Computed values

With r2SCAN+rVV10, we obtain for ordered Sr0.5Ca0.5As in P-62m a gap slope with pressure of 4.7 meV/GPa, a calculated gap slope with log volume of -0.23 eV, a calculated least direct gap slope with log volume of 0.09 eV and a hydrostatic bulk modulus of 48.2 GPa.
With LDA, we obtain for InS in Pnnm (-1.5% biaxial strain in the (010) plane) (remark: doubtful: it relaxed to a cell whose proportions differ from the given one's by over 8%) a volume of 21.8 Å³/atom. As measured, unstrained InS (Pnnm) has a volume of 23.29 Å³/atom (diffraction).
With PET-OMat-S+D3(BJ) (machine-learned potential), we obtain for ZrSe2I2 in C2/m a volume of 31.2 Å³/atom.
With r2SCAN, we obtain for ZrPd5 in C2/m a states at the Fermi level of 0.38 per eV per atom.
Calculations on KAu3S2 in P-3m1 with HSE06 yield a calculated least direct gap of 2.60 eV, a calculated band gap with spin-orbit coupling of 1.78 eV and a calculated least direct gap with spin-orbit coupling of 2.34 eV.
With r2SCAN, we obtain for CsCl-type VRu an interband ε2 (3 eV) of 35 and an interband ε2 (5 eV) of 12.
With r2SCAN, we obtain for Y2GeO5 in P21/c a mean on site force constant (Y) of 237 N/m, a mean on site force constant (Ge) of 580 N/m and a mean on site force constant (O) of 223 N/m.
Calculations on Pb3CdSe4 in Amm2 with HSE06 yield a calculated smallest direct gap of 1.148 eV and a median energy of the optical transitions of 3.340 eV.
With r2SCAN+rVV10, we obtain for ScGe3As5 in R3m a density of 5.17 g/cm³, an energy above competing phases of 90 meV/atom, a cohesive energy of 3.84 eV/atom and a states at Fermi level of 0.14 per eV per atom.
With r2SCAN+U, we obtain for YTi(PO4)2 in C2 a bulk over shear modulus of 1.51, a longitudinal sound speed of 6.16 km/s, a transverse sound speed of 3.66 km/s, a mean sound speed of 4.05 km/s, a Debye temperature of 526 K and a minimum lattice thermal conductivity of 1.4 W/(m K).
Calculations on MnVF4 in P21/c with r2SCAN+U yield a rms displacement along one axis at 298 K (Mn) of 0.091 Å, a rms displacement along one axis at 298 K (V) of 0.081 Å and a rms displacement along one axis at 298 K (F) of 0.115 Å.
With r2SCAN, we obtain for SrLa2Ta2N6 in I4/mmm an energy above hull of 0.0 meV/atom, a cohesive energy of 6.46 eV/atom, a density of 7.95 g/cm³ and a formation energy with spin-orbit coupling of -1.525 eV/atom.